With r²SCAN+rVV10 shifted to the HSE06 gap, we obtain for RbTl2ErBr6 (space group R3) a refractive index at 589 nm (across c) of 1.95 and a refractive index at 589 nm (along c) of 1.91.
With r²SCAN shifted to the HSE06 gap, we obtain for Sr2CuGaO3S (space group P4/nmm) a refractive index at 589 nm (across c) of 2.30 and a refractive index at 589 nm (along c) of 2.26.
With r²SCAN shifted to the HSE06 gap, we obtain for BaHgO2 (space group R-3m) a refractive index at 589 nm (across c) of 1.81 and a refractive index at 589 nm (along c) of 2.14.
With r²SCAN+rVV10 shifted to the HSE06 gap, we obtain for C12H14BiBr5N2 (space group P2_1/c) a refractive index at 589 nm (at 24° from c) of 1.96, a refractive index at 589 nm (along b) of 2.22 and a refractive index at 589 nm (at 12° from a) of 2.34.
Calculations on NiCr2O4 (space group Ima2) with r²SCAN+U shifted to the HSE06 gap yield a refractive index at 589 nm (along a) of 2.21, a refractive index at 589 nm (along b) of 2.18 and a refractive index at 589 nm (along c) of 2.19.
Calculations on alpha-tin(II) sulfide with r²SCAN+rVV10 shifted to the HSE06 gap yield a refractive index at 589 nm (along a) of 4.86, a refractive index at 589 nm (along b) of 4.67 and a refractive index at 589 nm (along c) of 4.01. Experiment gives SnS (Pnma) a refractive index of 3.6 (single crystal, doped, infrared reflectivity).
Calculations on LaAg2BiO2Se2 (space group P4mm) with r²SCAN shifted to the HSE06 gap yield a refractive index at 589 nm (across c) of 3.10 and a refractive index at 589 nm (along c) of 3.21.
With r²SCAN+rVV10 shifted to the HSE06 gap, we obtain for C4O2SCl4 (space group C2/c) a refractive index at 589 nm (at 37° from a) of 1.61, a refractive index at 589 nm (at 34° from c) of 1.99 and a refractive index at 589 nm (along b) of 2.01.
Calculations on KBa4Bi3O (space group I4/mcm) with r²SCAN+rVV10 shifted to the HSE06 gap yield a refractive index at 589 nm (across c) of 4.02 and a refractive index at 589 nm (along c) of 3.29.
Calculations on Th2CCl3 (space group C2/m) with r²SCAN+rVV10 shifted to the HSE06 gap yield a refractive index at 589 nm (at 20° from a) of 1.40, a refractive index at 589 nm (along b) of 2.64 and a refractive index at 589 nm (at 48° from c) of 2.37.
With r²SCAN+rVV10 shifted to the HSE06 gap, we obtain for TaHTeSe (space group R3m) a refractive index at 589 nm (across c) of 3.92 and a refractive index at 589 nm (along c) of 3.43.
With r²SCAN+rVV10 shifted to the HSE06 gap, we obtain for Cu2MoTe4 (space group I-42m) a refractive index at 589 nm (across c) of 4.12 and a refractive index at 589 nm (along c) of 4.00.
With r²SCAN shifted to the HSE06 gap, we obtain for Ra(OH)Cl (space group Pnma) a refractive index at 589 nm (along a) of 1.78, a refractive index at 589 nm (along b) of 1.79 and a refractive index at 589 nm (along c) of 1.78.
With r²SCAN+rVV10 shifted to the HSE06 gap, we obtain for FrTlCl3 (space group R-3) a refractive index at 589 nm (across c) of 2.83 and a refractive index at 589 nm (along c) of 2.72.
Calculations on MgFe2Br8 (space group C2/m) with r²SCAN+U+rVV10 shifted to the HSE06 gap yield a refractive index at 589 nm (along b) of 1.99, a refractive index at 589 nm (at 11° from c) of 2.13 and a refractive index at 589 nm (at 14° from a) of 2.23.
With r²SCAN+rVV10 shifted to the HSE06 gap, we obtain for CsTl2Zn2Cl7 (space group R32) a refractive index at 589 nm (across c) of 1.78 and a refractive index at 589 nm (along c) of 1.79.